When NiPt2Cu3 [No. 47] is calculated with HSE12s (remark: doubtful; without LO-TO splitting), the maximum zone-center phonon frequency (no LO-TO splitting) is 220 cm^-1.
Experiment gives KNbO3 (orthorhombic perovskite, Amm2) a highest zone-centre phonon of 600 cm⁻¹ (ceramic, 300 K, Raman). When tetragonal KNbO3 is calculated with PET-MAD-S 1.6 (machine-learned potential) (remark: without LO-TO splitting), the maximum zone-center phonon frequency (no LO-TO splitting) is 608 cm^-1.
When Ta7Cr [No. 65] is calculated with SevenNet-l3i5 (machine-learned potential) (remark: without LO-TO splitting), the maximum zone-center phonon frequency (no LO-TO splitting) is 211 cm^-1.
When AcCl3 [No. 176] is calculated with r2SCAN+rVV10 (remark: without LO-TO splitting), the maximum zone-center phonon frequency (no LO-TO splitting) is 247 cm^-1.
When ScAlF6 [No. 148] is calculated with DFT (r2SCAN) (remark: without LO-TO splitting), the maximum zone-center phonon frequency (no LO-TO splitting) is 667 cm^-1.
When Ba2YF7 [No. 15] is calculated with DFT (r2SCAN) (remark: has imaginary modes; without LO-TO splitting), the maximum zone-center phonon frequency (no LO-TO splitting) is 415 cm^-1.
We ran DFT (r2SCAN) on AgCu5 [No. 123] (at p = 20 GPa) (remark: without LO-TO splitting) and found that its maximum zone-center phonon frequency (no LO-TO splitting) is 304 cm^-1.
When Al6Si5 [No. 167] ((0001) biaxial strain, ε = -0.8%) is calculated with hybrid DFT (HSE06) (remark: without LO-TO splitting), the maximum zone-center phonon frequency (no LO-TO splitting) is 447 cm^-1.